DFT results

According to PBEsol, LaScO3 [P-6m2] has a theoretical density of 4.210 g/cc, a mean nearest-neighbour (NN) spacing of 2.210 angstrom, a cell parameter a of 5.939 angstrom, a c lattice constant of 2.994 angstrom and a mean distance d_avg of the 6 nearest atoms from the Sc site of 2.164 angstrom. In the lab, LaScO3 (perovskite, Pnma) shows a density of 5.786 g/cm³ (from unit-cell volume).

According to GFN1-xTB (tight binding), Ga₂PAs [R3̄m] (on the lattice of Al2PAs) has a bulk modulus B of 124 GPa.

According to r2SCAN+U, FeTiO3 [P1] has an average volume per atom of 10.6 Å^3/atom. Measurements on FeTiO3 (R-3) find a volume of 10.53 Å³/atom (diffraction).

At the r²SCAN level, Ga4B6P7O28(PO4)3 [P-4] shows a net magnetic moment μ of 0.00 μ_B/atom.

According to HSE06, hawleyite (cadmium sulfide) (+1.2% biaxial strain in the (001) plane) has a calculated bandgap energy of 1.78 eV. Experiment gives unstrained CdS (sphalerite, F-43m) a band gap of 2.4 eV.

At the r2SCAN+U+rVV10 level, namansilite (NaMnSi₂O₆) shows an average volume per atom of 10.5 Å^3/atom. In the lab, it shows a volume of 10.60 Å³/atom (diffraction).

At the r2SCAN+U level, Rb₂MgCrF₆ [P4/mbm] (remark: the magnetic order is undecided) shows a site magnetic moment (max.) of 3.11 μB, a magnetization of 0.33 T and an energy of the lowest non-ferromagnetic order relative to the ferromagnetic state of 0.0 meV per magnetic atom.

According to r2SCAN+rVV10, Cs2Sn2O3 [Pmn21] has an E_exf of 17.4 meV Å⁻².